Computed values

Cd₂Ag₄SiGeS₈ [Pm], (001) biaxial strain, ε = +1% by SevenNet-0 (machine-learned potential) -> volume 23.6 Å^3/atom
FeV₅ [P4/mmm] by r²SCAN -> volume 12.6 Å^3/atom
Sc3TiSn2N2 [P3m1], -1.6% biaxial strain in the (0001) plane by GGA-PBEsol -> volume 15.5 Å^3/atom
Sr2Ca2Mg2AsP3 [Cm] by r²SCAN -> volume 25.3 Å^3/atom
Mn2As [P4/nmm] by r²SCAN -> volume 15.7 Å^3/atom [lab value: volume 14.86 Å³/atom (diffraction)]
NaCl₃ (sodium trichloride) [R3̄m] by GGA-PBEsol -> volume 29.1 Å^3/atom
AlScY₂O [P4/mmm] by r²SCAN -> volume 19.7 Å^3/atom
CoCs₃F₅ [I4/mcm] by HSE -> volume 23.3 Å^3/atom